monoclinic Pb2CdSn3S6 (space group C2/m) / N12-SX / calculated band gap 0.88 eV
ZnInGaSe2S2 (space group P1) / HSE06 / calculated band gap 2.54 eV
trigonal sulfur (space group P3221), +4.5% isotropic strain within the (11-20) plane / r²SCAN / calculated band gap 1.96 eV; vs measured: unstrained S (Fddd): band gap 2.65 eV (direct)
orthorhombic mercury telluride (space group Pnma) / HSE06 / calculated band gap 0.87 eV; vs measured: HgTe (F-43m): band gap 0.0 eV (300 K)
monoclinic SrReO4F (space group C2/m) / HSE06 / calculated band gap 5.39 eV
monoclinic Pb23CrSn8Te32 (space group Cm) / HSE06 / calculated band gap 0.00 eV
monoclinic Cs4RbAu2H (space group C2/m) / HSE06 / calculated band gap 0.00 eV
rhombohedral Mg8FeIr7F48 (space group R-3) / HSE06 / calculated band gap 0.00 eV
NaTl2ScCl6 (space group P21/c) / HSE06 / calculated band gap 4.73 eV
monoclinic Sc4BiTe4 (space group C2/m) / HSE06 / calculated band gap 0.00 eV
monoclinic CdMnTe2 (space group Cm) / LDA / calculated band gap 1.11 eV; vs measured: CdMnTe2 (alloy, F-43m): band gap 2.2 eV (293 K, optical absorption edge)
tetragonal Ba2Au3In4Ge (space group P-4m2) / r²SCAN / calculated band gap 0.00 eV
Ni3Bi (space group Pm-3m) / HSE06 / calculated band gap 0.00 eV
ZnIn4As4Se (space group R3m) / HSE06 / calculated band gap 0.51 eV
chalcostibite CuSbS2 (space group Pnma), at 1.5 GPa / HSE06 / calculated band gap 1.75 eV; vs measured: CuSbS2 (Pnma): optical gap 1.5 eV (surface oxidised to antimony oxide, optical measurements)
tetragonal Ti4CdAu (space group P4/mmm), m/n superlattice, m = 1, n = 1 / LDA / calculated band gap 0.00 eV
monoclinic YAgS2 (space group P2/m) / DD-RSH-CAM+SOC / calculated band gap 3.43 eV
monoclinic TiNi2Pt2 (space group P2/m), m/n superlattice, m = 1, n = 1 / r²SCAN+rVV10 / calculated band gap 0.00 eV
orthorhombic arsenic pentoxide (space group P212121) / HSE06 / calculated band gap 3.77 eV
tetragonal Rh9Ir2Pt (space group P4/mmm) / r²SCAN / calculated band gap 0.00 eV
tetragonal ordered Sc0.5In0.25Ga0.25N (space group P4mm) / HSE06 / calculated band gap 1.42 eV
ZnGe3O4 (space group Pmm2) / HSE06 / calculated band gap 1.15 eV
tetragonal MgZn2O3 (space group I-4m2), -0.75% isotropic strain within the (110) plane / HLE17 / calculated band gap 2.97 eV; vs measured: MgZn2O3 (alloy, P63mc): band gap 3.99 eV (film, optical transmission)
triclinic Cu6OF11 (space group P1) / HSE06 / calculated band gap 2.06 eV